DFT results

rock-salt TiN
functional: PBE
volume: 9.6 Å³ per atom
experiment: volume = 9.51 Å³/atom (diffraction)

Bi$_2$Te$_2$Se (P-3m1, trigonal)
functional: r2SCAN+D4
volume: 33.2 Å³ per atom

NbO(PO4) (P4/n)
functional: r2SCAN
electronic permittivity: 3.81
lowest optical vibration: 69 cm⁻¹
highest vibration at Γ, with the longitudinal shift: 1227 cm⁻¹
polar coupling factor 1/ε∞ − 1/ε0: 0.172

RuNiAl$_2$ (P4/mmm, tetragonal)
functional: PBEsol
bulk modulus: 192 GPa

LiPb$_2$Se$_6$(001) (I4/mcm, tetragonal)
functional: r2SCAN+rVV10
work function: 4.39 eV

Ca$_4$Se$_3$S (Pm-3m, cubic)
functional: HSE06@PBE
calculated band gap: 3.16 eV

MgZn$_2$Se$_3$ (I-4m2, tetragonal)
functional: PET-OMat-S (machine-learned potential)
volume: 24.7 Å³ per atom

ScTaO$_4$ (I-4m2, tetragonal)
functional: HSE06
net moment: 0.00 μB per atom

BaSrTiO4 (P21)
functional: r2SCAN
volume: 19.1 Å³ per atom

Co$_2$U$_5$O$_{12}$ (P-1, triclinic)
functional: r2SCAN+U
density: 9.59 g/cm³
energy above competing phases: 132 meV/atom

RbW$_2$SbO$_8$ (P2/c, monoclinic)
functional: r2SCAN+rVV10
volume: 15.9 Å³ per atom

InBi (P4/nmm, tetragonal)
functional: PBEsol
density of states within about 0.4 eV of the Fermi level: 0.320 states/eV per atom

K$_3$AuGe$_4$ (Pmmn, orthorhombic)
functional: r2SCAN
volume: 30.4 Å³ per atom
experiment: volume = 30.13 Å³/atom (diffraction)

Cr(BF$_4$)F (P2/c, monoclinic)
functional: r2SCAN+rVV10
density: 3.22 g/cm³
cohesive energy: 4.99 eV/atom

Pa2FeSi3 (Imm2)
functional: r2SCAN
largest atomic moment: 1.56 μB
magnetisation: 0.00 T
size of the spin polarisation at Fermi level: 0.0 %
lead of parallel spins over the best other order: -8 meV per magnetic atom

wurtzite GaAs (P63mc)
functional: HSE06@PBE
calculated band gap: 1.24 eV
experiment: GaAs (zincblende, F-43m): band gap = 1.42 eV (297 K, earlier measurement quoted from literature)